Simulation summary

Task: estimate the SevenNet-l3i5 (machine-learned potential) result for Pt3Au2Cu (P-3m1) (-1% uniaxial strain along [1-100]) (remark: without LO-TO splitting).
Answer: highest zone-center phonon frequency 223 cm-1

Q: What does DFT-PBEsol give for PbGe2Si5 (Pmm2) (remark: without LO-TO splitting)?
A: The highest zone-center phonon frequency is 456 cm-1.

Q: What does DFT-HSE06 give for NiCu2Ir2 (R-3m) (cell parameters taken from Ir2Cu2Pd) (remark: without LO-TO splitting)?
A: The highest zone-center phonon frequency is 223 cm-1.

Q: What does DFT-PBEsol give for AgAl2BaSi (I4mm) (remark: without LO-TO splitting)?
A: The highest zone-center phonon frequency is 318 cm-1.

Q: What does vdW-DF3-opt2 give for HgPbBr2I2 (C2/m) (remark: without LO-TO splitting)?
A: The highest zone-center phonon frequency is 123 cm-1.

Q: What does r²SCAN+U give for Mn2MgSi4O12 (C2) (remark: without LO-TO splitting)?
A: The highest zone-center phonon frequency is 1077 cm-1.

Q: What does HISS give for CuTaGe (P6_3/mmc) (cell parameters taken from ZrCuGe) (remark: without LO-TO splitting)?
A: The highest zone-center phonon frequency is 252 cm-1.

Task: estimate the DFT-r2SCAN result for Ba3Ca (Fm-3m) (remark: without LO-TO splitting).
Answer: highest zone-center phonon frequency 104 cm-1

Task: estimate the DFT-PBEsol result for As4O7 (P-1) (remark: without LO-TO splitting).
Answer: highest zone-center phonon frequency 792 cm-1

Q: What does DFT-r2SCAN give for InPd2Ca2 (C2/c) (remark: without LO-TO splitting)?
A: The highest zone-center phonon frequency is 199 cm-1.

Task: estimate the PET-MAD-S 1.6 (machine-learned potential) result for HfPbGe2O8 (Cmm2) (remark: without LO-TO splitting).
Answer: highest zone-center phonon frequency 806 cm-1

Q: What does rVV10 give for PbSbO2F (P2_1/m) (remark: without LO-TO splitting)?
A: The highest zone-center phonon frequency is 599 cm-1.

Q: What does DFT-PBEsol give for Mg2TaN3 (C2/c) (remark: without LO-TO splitting)?
A: The highest zone-center phonon frequency is 796 cm-1.

Q: What does AM05 give for Ba2YNbO6 (Fm-3m) (remark: without LO-TO splitting)?
A: The highest zone-center phonon frequency is 797 cm-1.
In experiments on it, the highest zone-centre phonon is 806 cm⁻¹ (powder, Raman).

Task: estimate the r²SCAN+rVV10 result for BiAgBaS3 (P2_1/m) (remark: without LO-TO splitting).
Answer: highest zone-center phonon frequency 266 cm-1

Task: estimate the DFT-r2SCAN result for TiNbP3O12 (R3c) (remark: without LO-TO splitting).
Answer: highest zone-center phonon frequency 1277 cm-1

Q: What does r²SCANh give for Mg2Ga2C5N10 (P-1) (remark: without LO-TO splitting)?
A: The highest zone-center phonon frequency is 2224 cm-1.

Task: estimate the r²SCAN+rVV10 result for GeS (P2_1/m) (remark: without LO-TO splitting).
Answer: highest zone-center phonon frequency 319 cm-1

Task: estimate the DFT-PBEsol result for W3Ta2Ti (P4/mmm) (remark: without LO-TO splitting).
Answer: highest zone-center phonon frequency 275 cm-1

Q: What does PET-MAD-S 1.6 (machine-learned potential) give for Ge6S2Te3Se (Cm) (remark: without LO-TO splitting)?
A: The highest zone-center phonon frequency is 251 cm-1.

Task: estimate the HSE06+D3 result for H4NI (P4/nmm) (remark: without LO-TO splitting).
Answer: highest zone-center phonon frequency 3295 cm-1

Task: estimate the DFT (LDA) result for CdI2-type SiS2 (remark: without LO-TO splitting).
Answer: highest zone-center phonon frequency 574 cm-1
As measured, SiS2 (bulk chain structure of edge-sharing tetrahedra, Ibam) has a highest zone-centre phonon of 630 cm⁻¹ (Raman).

Q: What does DFT-PBEsol give for InAlP2 (P3m1) (remark: without LO-TO splitting)?
A: The highest zone-center phonon frequency is 410 cm-1.

Task: estimate the PET-OMat-S (machine-learned potential) result for SnCu5Ge (P4/mmm) (remark: without LO-TO splitting).
Answer: highest zone-center phonon frequency 244 cm-1

Q: What does DFT-r2SCAN give for Nb3LiO8 (C2/c) (remark: without LO-TO splitting)?
A: The highest zone-center phonon frequency is 891 cm-1.

Q: What does r²SCAN+D3(BJ) give for AsSBr (P-1) (at 2 GPa) (remark: doubtful: it relaxed to a cell whose proportions differ from the given one's by over 8%; without LO-TO splitting)?
A: The highest zone-center phonon frequency is 357 cm-1.

Q: What does DFT-PBEsol give for Cu2KSbSe4 (I-42m) (remark: without LO-TO splitting)?
A: The highest zone-center phonon frequency is 228 cm-1.

Q: What does SOGGA give for KNaZn2As2 (P-3m1) (remark: without LO-TO splitting)?
A: The highest zone-center phonon frequency is 252 cm-1.

Q: What does SevenNet-0 (machine-learned potential) give for Al5Cu2Co2Ir (C2/m) (remark: without LO-TO splitting)?
A: The highest zone-center phonon frequency is 324 cm-1.

Task: estimate the PET-OMat-S (machine-learned potential) result for Zn4BeMgS6 (P3m1) (remark: without LO-TO splitting).
Answer: highest zone-center phonon frequency 586 cm-1

Q: What does MACE-MPA-0 (machine-learned potential) give for SnAuNi (I4/mmm) (remark: without LO-TO splitting)?
A: The highest zone-center phonon frequency is 162 cm-1.

Q: What does DFT-r2SCAN give for Mg2Ca2GeSi (P4mm) (remark: without LO-TO splitting)?
A: The highest zone-center phonon frequency is 312 cm-1.